Simulation summary

Within r2SCAN+D3(BJ), palladium indium fluoride (PdInF6) (space group C2/m) is found to have a lattice parameter a of 5.271 Å, a lattice constant b of 8.173 Å, a cell parameter along the c axis of 5.209 Å, a ρ_calc of 5.122 g/cm3, a mean NN distance of 1.992 Å and a mean Pd–neighbor distance (6 nearest neighbors) of 2.025 Å.
Within vdW-DF3-opt1, B19 WIr is found to have a V/N of 14.9 Å3/atom. As measured, it has a volume of 14.78 Å³/atom (diffraction).
Within HSE06 with spin–orbit coupling, holes in barium yttrium gallium sulfide (BaYGaS4) (space group P2_1/m) is found to have a thermopower S with 1e+18 carriers/cm³ at room temperature of 548 μV/K, a thermopower S with 1e+19 carriers/cm³ at room temperature of 352 μV/K, a thermopower S with 1e+20 carriers/cm³ at room temperature of 172 μV/K and a thermopower S with 1e+21 carriers/cm³ at room temperature of 41 μV/K.
BPH4 (space group Pmma) was studied in the Bethe-Salpeter equation (on r2SCAN's bands), where its lowest singlet exciton binding energy from the Bethe–Salpeter equation equals 0.948 eV, its first bright exciton energy above S1 equals 31 meV, its splitting between the lowest singlet and the first non-dark singlet equals 31 meV, its total oscillator strength of the first bright excitonic transition equals 11.88 per nm³, its polarization-maximized oscillator strength of the lowest bright excitonic transition equals 35.6 per nm³ and its exciton singlet–triplet splitting equals 306.3 meV.
Within DFT-LDA, gold chloride (AuCl3) (space group P2_1/c) (remark: doubtful) is found to have a harmonic average of the effective mass of holes over crystal directions of 2.648 m_e.
Within DFT-LDA, zinc tin telluride (ZnSnTe2) (space group R-3m) is found to have a V/N of 26.1 Å3/atom.
rubidium cadmium ruthenium chloride (RbCdRuCl6) (space group C2) was studied in r2SCAN+rVV10, where its mean Bader basin volume V_Bader of Rb equals 28.6 Å³, its mean Bader basin volume V_Bader of Cd equals 16.1 Å³, its mean Bader basin volume V_Bader of Ru equals 13.4 Å³ and its mean Bader basin volume V_Bader of Cl equals 30.5 Å³.
Within r²SCAN, bismuth ruthenium oxide (BiRuO4) (space group C2/c) is found to have an electron effective mass at 15° from the c axis of 0.68 m_e, an electron effective mass me* along the b direction of 1.2 m_e and a conduction-band effective mass 15° off the bc-plane normal of 2.3 m_e.